{"compound": "TiAl(101) [P4/mmm]/Gd2O3(110) [Ia-3]", "method": "r2SCAN+rVV10 with HSE06 band edges", "remark": "this method failed a lab check: a barrier's change between two metals on one substrate; 4f levels left out", "electron Schottky barrier [eV]": 1.46, "hole Schottky barrier [eV]": 3.93}
{"compound": "cadmium silicon phosphide", "space_group": "Pna21", "system": "carriers: holes", "method": "HSE06 with spin-orbit coupling where it matters, averaged at 300 K, over all directions", "HSE06 mean hole effective mass mh* [m_e]": 0.50, "experimental value": "CdSiP2 (chalcopyrite, I-42d): hole mass = 0.7 m_e"}
{"compound": "ScY4La4", "space_group": "I4/mmm", "method": "r2SCAN meta-GGA", "density ρ [g cm⁻³]": 5.11}
{"compound": "CuScMg2", "space_group": "F-43m", "method": "r2SCAN+SOC", "formation energy per atom [eV/atom]": -0.1}
{"compound": "TiPdAu4", "space_group": "C2/m", "method": "r2SCAN meta-GGA", "color coordinate L*": 81, "a*": 0.00, "b*": -2, "C* value in CIELAB color space": 2}
{"compound": "GaBa3O", "space_group": "Pnma", "method": "r2SCAN+rVV10", "unsigned quadrupole coupling constant (QCC) of O [MHz]": 0.189, "highest-frequency O NQR line [MHz]": 0.054}
{"compound": "HfLaF7", "space_group": "P21", "method": "r2SCAN meta-GGA", "Vzz at the La nucleus [×10²¹ V/m²]": -7.12, "EFG asymmetry (La)": 0.94, "unsigned quadrupole coupling constant (QCC) of La [MHz]": 35.5, "highest-frequency La NQR line [MHz]": 6.87, "Vzz at the Hf nucleus [×10²¹ V/m²]": 3.28, "EFG asymmetry (Hf)": 0.71}
{"compound": "a-SiLaOxNy (Si:La = 69:31, O:N = 75:25)", "method": "r2SCAN+rVV10", "remark": "a learned potential made the glass", "density ρ [g cm⁻³]": 3.997, "modulus of elasticity in tension [GPa]": 92.346, "avg. CN of cations": 4.923, "average bond distance [Å]": 2.049, "formation energy [eV/atom]": -2.732}
{"compound": "SrPdSbO6", "space_group": "P312", "method": "r2SCAN meta-GGA", "Vzz at the Sr nucleus [×10²¹ V/m²]": -5.83, "EFG asymmetry (Sr)": 0.00, "unsigned quadrupole coupling constant (QCC) of Sr [MHz]": 43.0, "highest-frequency Sr NQR line [MHz]": 7.17, "Vzz at the Sb nucleus [×10²¹ V/m²]": 5.29, "EFG asymmetry (Sb)": 0.00}
{"compound": "C15H16N2O5", "space_group": "P21", "method": "r2SCAN+SOC", "SOC-induced valence-band spin splitting [meV]": 0.00, "spin splitting of the conduction band [meV]": 0.00}
{"compound": "M'-YTaO4", "space_group": "P2/c", "system": "on the r2SCAN structure", "method": "HSE06 hybrid DFT", "computed band gap [eV]": 5.7, "experimental value": "optical gap = 5.1 eV (at an unstated temperature, from absorption and luminescence, on a powder)"}
{"compound": "Ca2CuO3", "space_group": "Immm", "system": "+1% uniaxial strain along [001]", "method": "HSE06 hybrid DFT", "volume per atom [Å³/atom]": 13, "experimental value": "unstrained Ca2CuO3 (Immm): volume = 12.56 Å³/atom (diffraction)"}